Computed values

Mn5Fe (Cmmm) by PBEsol+DMFT at 600 K with a fixed double counting -> magnetic ions' share of the states at the poorer edge of the gap by DMFT, taken as 0 if there is no gap or a wide band sets it 0.00 %, mean lasting moment of the Mn atoms by DMFT 3.13 μB
hexagonal Sb2Te (P-3m1) by r²SCAN+rVV10 -> percent change of axes for 1 percent of volume (a) 0.12, percent change of axes for 1 percent of volume (c) 0.76
Ru (Cmcm) by TM -> volume 13.5 Å³/atom; vs lab value: Ru (P63/mmc): volume 13.55 Å³/atom (diffraction)
NbIrAgAl (P42/mmc), in the NbIrCuAl lattice by r²SCAN -> mean distance to the nearest neighbour 2.678 Å, mean distance from the Ag site to its 14 nearest neighbours 2.854 Å
Pd3Pt3Ag2 (C2/m) by r²SCAN -> states at Fermi level with spin-orbit coupling 1.07 per eV per atom
HfZrV2Sn2 (Cmcm) by GGA-PBEsol -> density of states within about 0.4 eV of the Fermi level 0.698 states/eV per atom, shear modulus (Hill average) 45.71 GPa, Young's modulus (Hill average) 123.3 GPa, highest zone-centre vibration of the computed cell 280.2 cm⁻¹, Poisson's ratio (Hill average) 0.349, longitudinal speed of sound in a polycrystal 4.697 km/s
ZnPb3S2Se2 (Pmm2) by r²SCAN -> lowest optical phonon at the zone centre (negative if imaginary) -128.6 cm⁻¹
C10H10O2 (P-1) by r²SCAN+rVV10 -> electron mass (at 18° from the normal to the ab plane) 2.8 m_e, electron mass (at 3° from the normal to the ac plane) 7.3 m_e, electron mass (at 12° from a) 14 m_e
CdAlAsSe (R3m) by r²SCAN+rVV10 -> mean on site force constant (Cd) 98 N/m, mean on site force constant (Al) 150 N/m, mean on site force constant (As) 161 N/m, mean on site force constant (Se) 136 N/m
Zr2NiPt (P21/m) by r²SCAN -> nearest neighbours (Zr–Ni) 2.70 Å, nearest neighbours (Ni–Pt) 2.75 Å
K5PuO5 (C2/c) by r²SCAN+U -> energy above hull 0.0 meV/atom, density 3.96 g/cm³
P63/mcm pentatitanium trisilicide (10-10) with a Fm-3m scandium arsenide (100) overlayer by r²SCAN+rVV10 -> work of separation 2.57 J/m², shortest distance across 2.55 Å, contact potential 0.661 eV
ScTi3Fe4Sn4 (Pm) by r²SCAN -> largest atomic moment 2.67 μB, magnetisation 0.01 T, size of the spin polarisation at Fermi level 2 %, lead of parallel spins over the best other order -74.6 meV per magnetic atom
monolayer MoSSe (Se side down)/zirconium nitride (100) interface by r²SCAN+rVV10 -> unrelaxed work of separation 1.026 J/m², spacing 3.00 Å, work function of the contact 2.164 eV, change of vacuum level on adding the sheet 2.530 eV
Sr3Au2Sn7 (P2/m) by r²SCAN -> unscreened plasma energy of free electrons 3.52 eV, least unscreened plasma energy over polarisations 2.15 eV, lowest plasmon 12.02 eV, plasmonic quality −ε1/ε2 at 633 nm 0.42, sunlight absorbed by an opaque piece 35 %, daylight through a 10 nm film 26 %
Ba4Cu3SnO9 (Pm-3n) by r²SCAN shifted to the HSE06 gap -> direct absorption at 589 nm 0.00 per μm, efficiency of an ideal solar cell 0.5 μm thick by direct absorption 6.2 %